Zr₅GeBi₃ [P6₃/mcm, hexagonal] by DFT (r2SCAN) -> convex hull distance ΔE_hull 0.0 meV/atom, cohesive energy 4.96 eV per atom, density of states at the Fermi energy 0.53 per eV per atom, bare electronic specific heat coefficient γ 11.16 mJ/(mol K²), ρ 9.54 g/cm³, DFT+SOC formation energy -0.573 eV per atom
Y2Pt3ZnGe4 [P-4m2] by DFT (r2SCAN) -> convex hull distance ΔE_hull 18 meV/atom, cohesive energy 5.09 eV per atom, density of states at the Fermi energy 0.27 per eV per atom, bare electronic specific heat coefficient γ 6.4 mJ/(mol K²), ρ 10.14 g/cm³, DFT+SOC formation energy -0.847 eV per atom
praseodymium platinum silicide (Pr₂Pt₃Si₅) [Ibam, orthorhombic] by DFT (r2SCAN) (remark: 4f levels left out) -> convex hull distance ΔE_hull 0.0 meV/atom, density of states at the Fermi energy 0.22 per eV per atom, bare electronic specific heat coefficient γ 5.1 mJ/(mol K²), ρ 9.41 g/cm³, DFT+SOC formation energy -1.015 eV per atom
Rb3Tl2US6 [C2/m] by r2SCAN+rVV10 -> convex hull distance ΔE_hull 60 meV/atom, cohesive energy 3.78 eV per atom, density of states at the Fermi energy 0.24 per eV per atom, bare electronic specific heat coefficient γ 6.8 mJ/(mol K²), ρ 5.28 g/cm³, DFT+SOC formation energy -1.131 eV per atom
intermetallic BaCaPt₂Sn₄ [Amm2, orthorhombic] by DFT (r2SCAN) -> convex hull distance ΔE_hull 78 meV/atom, cohesive energy 4.32 eV per atom, density of states at the Fermi energy 0.34 per eV per atom, bare electronic specific heat coefficient γ 6.40 mJ/(mol K²), ρ 8.48 g/cm³, DFT+SOC formation energy -0.741 eV per atom
Ca2Ni3Pt [R-3m] by DFT (r2SCAN) -> convex hull distance ΔE_hull 10 meV/atom, cohesive energy 4.38 eV per atom, density of states at the Fermi energy 0.73 per eV per atom, bare electronic specific heat coefficient γ 10.32 mJ/(mol K²), ρ 7.84 g/cm³, DFT+SOC formation energy -0.408 eV per atom
intermetallic SrPdAuAl₂ [P4/nmm, tetragonal] by DFT (r2SCAN) -> convex hull distance ΔE_hull 24 meV/atom, cohesive energy 4.06 eV per atom, density of states at the Fermi energy 0.41 per eV per atom, bare electronic specific heat coefficient γ 4.80 mJ/(mol K²), ρ 7.17 g/cm³, DFT+SOC formation energy -0.773 eV per atom
Sc6Ge2Te3Se [C2/m] by DFT (r2SCAN) -> convex hull distance ΔE_hull 8 meV/atom, cohesive energy 4.78 eV per atom, density of states at the Fermi energy 0.40 per eV per atom, bare electronic specific heat coefficient γ 11.4 mJ/(mol K²), ρ 5.24 g/cm³, DFT+SOC formation energy -1.335 eV per atom
V12Pt3Ga [Pmmm] by DFT (r2SCAN) -> convex hull distance ΔE_hull 0.0 meV/atom, cohesive energy 5.19 eV per atom, density of states at the Fermi energy 0.94 per eV per atom, bare electronic specific heat coefficient γ 35.5 mJ/(mol K²), ρ 9.59 g/cm³, DFT+SOC formation energy -0.450 eV per atom
barium calcium germanide (BaCa₂Ge₂) [P2₁/m, monoclinic] by DFT (r2SCAN) -> convex hull distance ΔE_hull 71 meV/atom, cohesive energy 3.46 eV per atom, density of states at the Fermi energy 0.26 per eV per atom, bare electronic specific heat coefficient γ 3.05 mJ/(mol K²), ρ 3.91 g/cm³
intermetallic Ca₂Mg₄Zn [R3̄m, rhombohedral] by DFT (r2SCAN) -> convex hull distance ΔE_hull 98 meV/atom, cohesive energy 1.84 eV per atom, density of states at the Fermi energy 0.47 per eV per atom, bare electronic specific heat coefficient γ 7.77 mJ/(mol K²), ρ 2.27 g/cm³
intermetallic Pt₄Cu₃Sn [I4/mmm, tetragonal] by DFT (r2SCAN) -> convex hull distance ΔE_hull 0.0 meV/atom, cohesive energy 5.01 eV per atom, density of states at the Fermi energy 0.34 per eV per atom, bare electronic specific heat coefficient γ 6.48 mJ/(mol K²), ρ 15.7 g/cm³, DFT+SOC formation energy -0.275 eV per atom
intermetallic Sc₃GaAl₃ [Imm2, orthorhombic] by DFT (r2SCAN) -> convex hull distance ΔE_hull 65 meV/atom, cohesive energy 4.18 eV per atom, density of states at the Fermi energy 0.50 per eV per atom, bare electronic specific heat coefficient γ 8.19 mJ/(mol K²), ρ 3.55 g/cm³
intermetallic Ba₂RhAg [R3m, rhombohedral] by r2SCAN+rVV10 -> convex hull distance ΔE_hull 66 meV/atom, cohesive energy 3.51 eV per atom, density of states at the Fermi energy 0.27 per eV per atom, bare electronic specific heat coefficient γ 2.56 mJ/(mol K²), ρ 5.30 g/cm³
intermetallic Au₂InSn₂ [P2₁/m, monoclinic] by DFT (r2SCAN) -> convex hull distance ΔE_hull 65 meV/atom, cohesive energy 3.27 eV per atom, density of states at the Fermi energy 0.41 per eV per atom, bare electronic specific heat coefficient γ 4.85 mJ/(mol K²), ρ 10.49 g/cm³, DFT+SOC formation energy -0.120 eV per atom
intermetallic LiBaIn [I4/mmm, tetragonal] by DFT (r2SCAN) -> convex hull distance ΔE_hull 0.0 meV/atom, cohesive energy 2.43 eV per atom, density of states at the Fermi energy 0.50 per eV per atom, bare electronic specific heat coefficient γ 3.54 mJ/(mol K²), ρ 4.27 g/cm³
intermetallic TiRh₅Zn₂ [I4/mmm, tetragonal] by DFT (r2SCAN) -> convex hull distance ΔE_hull 39 meV/atom, cohesive energy 4.89 eV per atom, density of states at the Fermi energy 0.47 per eV per atom, bare electronic specific heat coefficient γ 8.80 mJ/(mol K²), ρ 10.52 g/cm³
LaAgSbO [P4/nmm, tetragonal] by DFT (r2SCAN) -> convex hull distance ΔE_hull 34 meV/atom, cohesive energy 4.87 eV per atom, density of states at the Fermi energy 0.26 per eV per atom, bare electronic specific heat coefficient γ 2.48 mJ/(mol K²), ρ 7.13 g/cm³, DFT+SOC formation energy -1.827 eV per atom
intermetallic EuBe₁₃ [Fm3̄c, cubic] by DFT (r2SCAN) -> convex hull distance ΔE_hull 0.0 meV/atom, cohesive energy 3.81 eV per atom, density of states at the Fermi energy 0.24 per eV per atom, bare electronic specific heat coefficient γ 7.8 mJ/(mol K²), ρ 3.28 g/cm³ [measured: Sommerfeld coefficient = 10.21 mJ/(mol K²) (roughly, below about 13 K, from the heat capacity, on a single crystal), density = 3.282 g/cm³ (X-ray density)]
intermetallic Y₃MgRh₈ [R3m, rhombohedral] by DFT (r2SCAN) -> convex hull distance ΔE_hull 0.0 meV/atom, cohesive energy 5.47 eV per atom, density of states at the Fermi energy 0.56 per eV per atom, bare electronic specific heat coefficient γ 15.7 mJ/(mol K²), ρ 8.97 g/cm³
potassium cerium thorium sulfide (K₃Ce₂ThS₆) [C2/m, monoclinic] by r2SCAN+rVV10 -> convex hull distance ΔE_hull 22 meV/atom, cohesive energy 5.10 eV per atom, density of states at the Fermi energy 0.60 per eV per atom, bare electronic specific heat coefficient γ 16.9 mJ/(mol K²), ρ 4.12 g/cm³, DFT+SOC formation energy -2.075 eV per atom
intermetallic YRh₂PdGa₄ [R3̄m, rhombohedral] by DFT (r2SCAN) -> convex hull distance ΔE_hull 98 meV/atom, cohesive energy 4.51 eV per atom, density of states at the Fermi energy 0.43 per eV per atom, bare electronic specific heat coefficient γ 8.00 mJ/(mol K²), ρ 8.53 g/cm³
potassium protactinium iodide (K₂PaI₈) [C2/m, monoclinic] by r2SCAN+rVV10 -> convex hull distance ΔE_hull 76 meV/atom, cohesive energy 2.96 eV per atom, density of states at the Fermi energy 0.22 per eV per atom, bare electronic specific heat coefficient γ 5.7 mJ/(mol K²), ρ 4.05 g/cm³, DFT+SOC formation energy -1.111 eV per atom
intermetallic CaNb₂Ga₄ [I4/mmm, tetragonal] by DFT (r2SCAN) -> convex hull distance ΔE_hull 92 meV/atom, cohesive energy 4.16 eV per atom, density of states at the Fermi energy 0.62 per eV per atom, bare electronic specific heat coefficient γ 10.22 mJ/(mol K²), ρ 6.56 g/cm³
La2PS [R-3m] by r2SCAN+rVV10 -> convex hull distance ΔE_hull 0.0 meV/atom, cohesive energy 5.97 eV per atom, density of states at the Fermi energy 0.36 per eV per atom, bare electronic specific heat coefficient γ 3.44 mJ/(mol K²), ρ 5.35 g/cm³
TaNb4Sn [C2/m] by DFT (r2SCAN) -> convex hull distance ΔE_hull 118 meV/atom, cohesive energy 6.22 eV per atom, density of states at the Fermi energy 1.01 per eV per atom, bare electronic specific heat coefficient γ 14.34 mJ/(mol K²), ρ 9.96 g/cm³, DFT+SOC formation energy -0.061 eV per atom
intermetallic LaPt₁₀Bi [Pmmm, orthorhombic] by DFT (r2SCAN) -> convex hull distance ΔE_hull 48 meV/atom, cohesive energy 5.66 eV per atom, density of states at the Fermi energy 0.66 per eV per atom, bare electronic specific heat coefficient γ 18.7 mJ/(mol K²), ρ 17.2 g/cm³, DFT+SOC formation energy -0.363 eV per atom
yttrium ruthenium germanide (Y₂RuGe₂) [P4/mbm, tetragonal] by DFT (r2SCAN) -> convex hull distance ΔE_hull 60 meV/atom, cohesive energy 5.28 eV per atom, density of states at the Fermi energy 0.38 per eV per atom, bare electronic specific heat coefficient γ 4.50 mJ/(mol K²), ρ 7.08 g/cm³
intermetallic FeCo₆Ga [P6̄m2, hexagonal] by DFT (r2SCAN) -> convex hull distance ΔE_hull 152 meV/atom, cohesive energy 4.46 eV per atom, density of states at the Fermi energy 0.89 per eV per atom, bare electronic specific heat coefficient γ 16.88 mJ/(mol K²), ρ 8.88 g/cm³
yttrium iridium germanide (Y₆IrGe₂) [P6̄2m, hexagonal] by DFT (r2SCAN) -> convex hull distance ΔE_hull 62 meV/atom, cohesive energy 5.15 eV per atom, density of states at the Fermi energy 0.58 per eV per atom, bare electronic specific heat coefficient γ 12.33 mJ/(mol K²), ρ 6.32 g/cm³, DFT+SOC formation energy -0.754 eV per atom
intermetallic LaNiCu₂Al₄ [R3̄m, rhombohedral] by DFT (r2SCAN) -> convex hull distance ΔE_hull 101 meV/atom, cohesive energy 4.27 eV per atom, density of states at the Fermi energy 0.36 per eV per atom, bare electronic specific heat coefficient γ 6.80 mJ/(mol K²), ρ 5.36 g/cm³
hafnium zinc silicide (Hf₆Zn₂₃Si) [Fm3̄m, cubic] by DFT (r2SCAN) -> convex hull distance ΔE_hull 0.0 meV/atom, cohesive energy 2.82 eV per atom, density of states at the Fermi energy 0.24 per eV per atom, bare electronic specific heat coefficient γ 17.4 mJ/(mol K²), ρ 9.52 g/cm³, DFT+SOC formation energy -0.262 eV per atom